First-principles data

NbNi2Sn (Fm-3m) by rMS-RPBEl -> V/N 14.5 Å³ per atom; vs experimental value: volume 14.74 Å³/atom (diffraction)
AlHF2 (C2/c) by r2SCAN+rVV10 -> V/N 9.9 Å³ per atom
CClF₃ (Cmc2₁), at 4 gigapascals by MACE-MPA-0+D3(BJ) (machine-learned potential) -> V/N 13.3 Å³ per atom
Mg₂SiSe₄ (P3̄m1) by r2SCAN meta-GGA -> V/N 23.3 Å³ per atom
V₄WRu (Cmmm), ε_biax = -2% in the (001) plane by PET-MAD-S 1.6 (machine-learned potential) -> V/N 13.5 Å³ per atom
Tl₄As₃Bi (P4̄3m) by r2SCAN meta-GGA -> V/N 33.3 Å³ per atom
AgCdAsO₄ (I4̄) by r2SCAN meta-GGA -> V/N 16.6 Å³ per atom
Ba₂ZnO₃ (C2/c) by r2SCAN meta-GGA -> V/N 18.4 Å³ per atom
ScRuGe (P-62m) by r2SCAN meta-GGA -> V/N 16.1 Å³ per atom
VIrRhCo (Pmmm), at 4 gigapascals by DFT (PBEsol) -> V/N 12.3 Å³ per atom
SiGe₃N₄O₂ (P1), ε_biax = +4.5% in the (001) plane by SevenNet-0 (machine-learned potential) -> V/N 14.6 Å³ per atom
MgHg2Se3 (Cm) by WC -> V/N 28.3 Å³ per atom
Cs₃Cu₂I₅ (Pnma) by SCAN -> V/N 43.0 Å³ per atom; vs experimental value: volume 42.61 Å³/atom (diffraction)
ordered Ge₀.₅Si₀.₅O₂ (Cmmm) by r2SCAN+D3(BJ)-ATM -> V/N 8.5 Å³ per atom
Sc2NiGe2 (P4/mbm) by r2SCAN meta-GGA -> V/N 16.8 Å³ per atom
YZrIr (P-62m) by r2SCAN meta-GGA -> V/N 22.2 Å³ per atom
CaPtGa₄ (Cmcm) by r2SCAN meta-GGA -> V/N 18.4 Å³ per atom
SnSe (Pbca) by r2SCAN meta-GGA -> V/N 29.6 Å³ per atom; vs experimental value: SnSe (Fm-3m): volume 27.27 Å³/atom (diffraction)
β-PbO₂ (P4₂/mnm) by DFT (PBEsol) -> V/N 14.2 Å³ per atom; vs experimental value: volume 13.88 Å³/atom (diffraction)
ordered Sc₀.₅Ga₀.₅N (P3̄m1) by DFT (PBEsol) -> V/N 10.3 Å³ per atom
HfZrW2Ag2 (Imma) by DFT (PBEsol) -> V/N 17.6 Å³ per atom
Nb3In (Pm-3n), at 12 GPa by r2SCAN meta-GGA -> V/N 17.5 Å³ per atom; vs experimental value: Nb3In (Pm-3n) at ambient pressure: volume 18.64 Å³/atom (diffraction)
MnAlB (C2/m), ε_biax = +2.4% in the (001) plane by DFT (PBEsol) -> V/N 10.5 Å³ per atom
Zr₂PdAl₃ (R3̄m), uniaxially strained by -1.5% along [11̄00] by DFT (PBEsol) -> V/N 16.9 Å³ per atom
Rb₃AuCl₂ (I4/mmm) by DFT (PBEsol) -> V/N 36.8 Å³ per atom
Nb₆GaBi (Pm3̄) by r2SCAN meta-GGA -> V/N 18.3 Å³ per atom
orthorhombic SrMoO₃, ε_biax = -1.6% in the (001) plane by r2SCAN meta-GGA -> V/N 12.3 Å³ per atom
MoRuNi₂ (I4̄m2) by BEEF-vdW -> V/N 12.9 Å³ per atom
BaCdSn₂O₆ (R32) by r2SCAN meta-GGA -> V/N 13.3 Å³ per atom
ZrB12 (Fm-3m) by PBEsol+D3(BJ)-ATM -> V/N 7.6 Å³ per atom; vs experimental value: volume 7.82 Å³/atom (293 K, diffraction)
Zr₂Sn (Cmmm) by SevenNet-0 (machine-learned potential) -> V/N 22.6 Å³ per atom
CuAu-ordered CuAlS₂ by AM05 -> V/N 18.4 Å³ per atom; vs experimental value: CuAlS2 (I-42d): volume 18.57 Å³/atom (diffraction)